Calculated properties

Crystal & Symmetry & Theory & Result & experiment \\
\hline
K2Fe2NpO6 & Cm & HSE06 & sizes of the largest moments within atomic spheres (Fe) 3.48 μB; sizes of the largest moments within atomic spheres (Np) 1.13 μB; sizes of the largest moments within atomic spheres (O) 0.14 μB & - \\
KMnCl₃·2H₂O & P-1, no. 2 & HSE06 & sizes of the largest moments within atomic spheres (Mn) 4.28 μB & - \\
ordered Cs₂.₅Li₀.₅FeF₆ & R-3m, no. 166 & HSE06 & sizes of the largest moments within atomic spheres (Fe) 4.09 μB; sizes of the largest moments within atomic spheres (F) 0.10 μB & - \\
Ba₃VO₆ & Cmc2₁, no. 36 & HSE06 & sizes of the largest moments within atomic spheres (O) 0.52 μB & - \\
K₂NiCl₂F₂ & C2/m, no. 12 & HSE06 & sizes of the largest moments within atomic spheres (Ni) 1.68 μB & - \\
Cu3MgCr4O12 & Im-3 & HSE06 & sizes of the largest moments within atomic spheres (Cr) 2.27 μB & - \\
CsRb2CrO4 & I-42m & HSE06 & sizes of the largest moments within atomic spheres (Cr) 0.78 μB & - \\
Sr3Mn2VO9 & P2/c & HSE06 & sizes of the largest moments within atomic spheres (Mn) 3.00 μB & - \\
KCaCoCl₅ & C2/c, no. 15 & HSE06 & sizes of the largest moments within atomic spheres (Co) 2.61 μB & - \\
CsMgMnCl₆ & C2, no. 5 & HSE06 & sizes of the largest moments within atomic spheres (Mn) 3.75 μB & - \\
TaMo2Se4S2 & R3m & HSE06 & sizes of the largest moments within atomic spheres (Ta) 0.38 μB & - \\
LiTl₃Co₂Cl₈ & P-3m1, no. 164 & HSE06 & sizes of the largest moments within atomic spheres (Co) 2.57 μB & - \\
Ag₂ScO₄ & C2/c, no. 15 & HSE06 & sizes of the largest moments within atomic spheres (Ag) 0.44 μB; sizes of the largest moments within atomic spheres (O) 0.15 μB & - \\
InVF3 & C2/m & HSE06 & sizes of the largest moments within atomic spheres (V) 2.19 μB & - \\
BaFe₂Si₂O₇ & P2₁/c, no. 14 & HSE06 & sizes of the largest moments within atomic spheres (Fe) 3.38 μB & - \\
AgMnH₂Cl₈ & C2/m, no. 12 & HSE06 & sizes of the largest moments within atomic spheres (Mn) 3.14 μB; sizes of the largest moments within atomic spheres (Ag) 0.41 μB; sizes of the largest moments within atomic spheres (Cl) 0.17 μB & - \\
FeSb₂F₈ & P-1, no. 2 & HSE06 & sizes of the largest moments within atomic spheres (Fe) 3.45 μB & - \\
Pb4Fe3O8Br & P4/mmm & HSE06 & sizes of the largest moments within atomic spheres (Fe) 3.94 μB; sizes of the largest moments within atomic spheres (O) 0.13 μB & ordered moment 4.01 μB (for Fe, 10 K, neutron powder diffraction) \\
ordered Cs₁.₅Rb₀.₅CoCl₄ & P-3m1, no. 164 & HSE06 & sizes of the largest moments within atomic spheres (Co) 2.58 μB & - \\
6R-TaSe₂ & R3m, no. 160 & HSE06 & sizes of the largest moments within atomic spheres (Ta) 0.41 μB & - \\
CuNiRhO₄ & Imma, no. 74 & HSE06 & sizes of the largest moments within atomic spheres (Ni) 1.56 μB; sizes of the largest moments within atomic spheres (Cu) 0.75 μB; sizes of the largest moments within atomic spheres (Rh) 0.47 μB & - \\
Mn₂InO₄ & I4₁/amd, no. 141 & HSE06 & sizes of the largest moments within atomic spheres (Mn) 3.83 μB & - \\
MnFe₃(PO₄)₄ & Pc, no. 7 & HSE06 & sizes of the largest moments within atomic spheres (Fe) 4.01 μB; sizes of the largest moments within atomic spheres (Mn) 3.29 μB & - \\
(NH₄)₂Mn(SO₄)F₃ & P2₁/c, no. 14 & HSE06 & sizes of the largest moments within atomic spheres (Mn) 3.24 μB & - \\
MnTiV₂O₆ & P1, no. 1 & HSE06 & sizes of the largest moments within atomic spheres (Mn) 4.09 μB; sizes of the largest moments within atomic spheres (V) 1.54 μB & - \\
MgMn₄O₈ & Imm2, no. 44 & HSE06 & sizes of the largest moments within atomic spheres (Mn) 3.33 μB & - \\
NbF₄ & I4/mmm, no. 139 & HSE06 & sizes of the largest moments within atomic spheres (Nb) 0.44 μB & - \\
CrPO4 & Imma & HSE06 & sizes of the largest moments within atomic spheres (Cr) 2.46 μB & CrPO4 (β, CrVO4 type, Cmcm): ordered moment 2.5 μB (for Cr, neutron diffraction) \\
Fr₂KCu₂Cl₆ & C2/m, no. 12 & HSE06 & sizes of the largest moments within atomic spheres (Cu) 0.36 μB & - \\
RbTlFeCl4 & P-1 & HSE06 & sizes of the largest moments within atomic spheres (Fe) 3.46 μB & - \\
AgCuHg₂F₈ & P-1, no. 2 & HSE06 & sizes of the largest moments within atomic spheres (Cu) 0.80 μB; sizes of the largest moments within atomic spheres (Ag) 0.62 μB & - \\